[HSE06 hybrid DFT] brannerite-type ZnV2O6 in C2/m, +2% uniaxial strain along [001]: calculated minimum direct band gap = 3.777 eV, directionally averaged hole effective mass (harmonic mean) = 1.279 mₑ; vs experiment: unstrained ZnV2O6 (C2/m): smallest direct gap = 2.6 eV (powder, diffuse reflectance)
[HSE06 hybrid DFT] CdZn₄S₃Se₂ in I4̄m2, no. 119: calculated minimum direct band gap = 2.541 eV
[vdW-DF-cx] Sr2SCl2 in R-3m: calculated minimum direct band gap = 4.282 eV
[GGA-PBEsol] Ca3SbIBr2 in P4/mmm: calculated minimum direct band gap = 1.280 eV
[HSE06 hybrid DFT] ordered Sc₀.₅In₀.₅N in P3̄m1, no. 164: calculated minimum direct band gap = 2.262 eV
[PBEsol0] Sr₂SnO₄ in P4₂/ncm, no. 138, +1% strain along the [001] axis, no transverse cell relaxation: calculated minimum direct band gap = 5.151 eV, median optical transition energy E_med = 11.25 eV; vs experiment: unstrained Sr2SnO4 (Cmce): optical gap = 4.6 eV (roughly, at an unstated temperature, by optical absorption)
[SCC-DFTB+LJ (tight binding)] C₃₀H₁₈ in P2₁/c, no. 14, at 2 GPa: calculated minimum direct band gap = 2.986 eV
[r2SCAN+D3(BJ)] Rh3P3I5F in P31m: calculated minimum direct band gap = 0.238 eV
[HSEsol] Na4BaAs2 in R-3m, (10-11) surface, 12.8 Å film: calculated minimum direct band gap = 0.462 eV
[HSE06 hybrid DFT] RaCd₂As₂ in P3̄m1, no. 164: calculated minimum direct band gap = 0.647 eV, directionally averaged hole effective mass (harmonic mean) = 0.115 mₑ
[DD-RSH-CAM] AsFCl2 in Cm: calculated minimum direct band gap = 6.419 eV
[HSE06 hybrid DFT] Pb₃Zn₂S₅ in R3m, no. 160: calculated minimum direct band gap = 1.736 eV
[HISS] monoclinic GeO₂: calculated minimum direct band gap = 5.372 eV; vs experiment: GeO2 (rutile, P42/mnm): band gap = 4.68 eV
[HSE06 hybrid DFT] Cs₂ThI₆ in P3̄m1, no. 164, (101̄0) surface, 7.2 Å thick: calculated minimum direct band gap = 4.188 eV
[HSE06 hybrid DFT] ScTaO₄ in P2/c, no. 13, lattice parameters set to ScBiO₄ values: calculated minimum direct band gap = 5.376 eV
[GW (G0W0 from PBE)] Li₂TlAsI₆ in R3̄, no. 148, ε_[0001] = +1%, uniaxial: calculated minimum direct band gap = 3.006 eV
[HSE06 hybrid DFT] ilmenite-type MgGeO3 in R-3, -0.5% uniaxial strain along [0001]: calculated minimum direct band gap = 6.144 eV, directionally averaged hole effective mass (harmonic mean) = 1.774 mₑ, strain energy = 0.272 meV/atom, σ_uniaxial (tensile > 0) = -1.452 GPa; vs experiment: unstrained MgGeO3 (Pbca): optical gap = 5.68 eV (polycrystal, 295 K, diffuse reflectance)
[GW (G0W0 from PBEsol)] cubic VFeSb, ε_[001] = +1.5%, uniaxial: calculated minimum direct band gap = 0.921 eV
[M06-SX] AuInSe₂ in R3̄m, no. 166: calculated minimum direct band gap = 1.365 eV
[HSE06 hybrid DFT] BaLu₂O₄ in Cmcm, no. 63: calculated minimum direct band gap = 4.444 eV
[DD-RSH-CAM] KNa₂BiO₄ in I4̄2m, no. 121: calculated minimum direct band gap = 4.881 eV
[ωB97X] MgAu₂SnSSe₃ in Cm, no. 8: calculated minimum direct band gap = 4.909 eV
[DFT-LDA] In₂Ga₂P₃As in P3m1, no. 156, (112̄0) surface, 10.1 Å thick: calculated minimum direct band gap = 1.089 eV
[HSE06+D3] HfTeHI in R3m, no. 160, shear strain of +2.25% between the [11̄00] and [0001] directions: calculated minimum direct band gap = 2.663 eV, directionally averaged hole effective mass (harmonic mean) = 0.557 mₑ, strain energy = 0.273 meV/atom, shearing stress = 0.180 GPa
[HSEsol] Al₂NP in Pmma, no. 51 (remark: doubtful: the cells may differ in a second way, such as a distortion that only some of them made, so their differences needn't come from the stated change): calculated minimum direct band gap = 1.083 eV
[GW (G0W0 from PBE)] rock-salt BaTe in Fm3̄m, no. 225: calculated minimum direct band gap = 2.871 eV
[r2SCAN meta-GGA] Sr₂TaNO₃ in Cmcm, no. 63, -3.6% biaxial strain parallel to (010): calculated minimum direct band gap = 1.169 eV
[B3LYP] Pb₆Zn₄Se₂TeS₇ in Pm, no. 6: calculated minimum direct band gap = 1.812 eV
[GGA-PBEsol] NaLiHg₂I₆ in Cm, no. 8: calculated minimum direct band gap = 1.413 eV
[DD-RSH-CAM] ordered Sn₀.₅Si₂.₅N₄ in Pm, no. 6, shear strain of +6.75% between the [010] and [001] directions (remark: doubtful: differences from other cells or methods may come from unequal k-meshes, smearings or other settings): calculated minimum direct band gap = 5.628 eV
[LC-ωPBE] Cd₃Se₂Te in P3m1, no. 156: calculated minimum direct band gap = 5.468 eV
[DD-r2SCANH+SOC] Sc2O3 in R-3: calculated minimum direct band gap = 6.987 eV; vs experiment: Sc2O3 (Ia-3): band gap = 6.0 eV (approximate)